Q: What does self-consistent phonons (a learned potential corrected by r²SCAN+rVV10, on DFT's structure as the potential relaxed it when warm) give for Tl₂CdSiS₄ (I-42m)?
A: The SCPH vibrational entropy S_vib at room temperature (r2SCAN-corrected potential) is 309.6 J/(mol K), the F_vib(300 K, SCPH, r2SCAN-corrected MLIP) is -35.6 meV/atom and the degree of anharmonicity at room temperature (SCPH, machine-learned potential corrected to r2SCAN+rVV10) is 0.25.

Experiment gives CuInS2 (I-42d) a volume of 21.22 Å³/atom (diffraction).
Task: estimate the self-consistent phonons (a learned potential corrected by r²SCAN, on DFT's structure as the potential relaxed it when warm) result for chalcopyrite CuInS₂ (I-42d).
Answer: SCPH vibrational entropy S_vib at room temperature (r2SCAN-corrected potential) 132.8 J/(mol K), F_vib(300 K, SCPH, r2SCAN-corrected MLIP) -18.7 meV/atom, SCPH atomic volume at room temperature using an r2SCAN-corrected potential 21.42 Å³ per atom and anharmonicity measure σ at room temperature from SCPH with an r2SCAN-corrected potential 0.28

Task: estimate the self-consistent phonons (a learned potential corrected by r²SCAN, on DFT's structure as the potential relaxed it when warm) result for Ba₃Sc₂O₆ (I4/mmm) (temperature: 300).
Answer: SCPH vibrational entropy S_vib at room temperature (r2SCAN-corrected potential) 280 J/(mol K), dynamical stabilization temperature (SCPH, r2SCAN-corrected potential) 0.0 K and anharmonicity measure σ^A at room temperature without zero-point motion (SCPH, r2SCAN-corrected potential) 0.20

Q: What does self-consistent phonons (a learned potential corrected by r²SCAN, on DFT's structure as the potential relaxed it when warm) give for Ca₂AuIn₈ (P4/mmm) (temperature: 300)?
A: The SCPH vibrational entropy S_vib at room temperature (r2SCAN-corrected potential) is 521 J/(mol K) and the anharmonicity measure σ^A at room temperature without zero-point motion (SCPH, r2SCAN-corrected potential) is 0.31.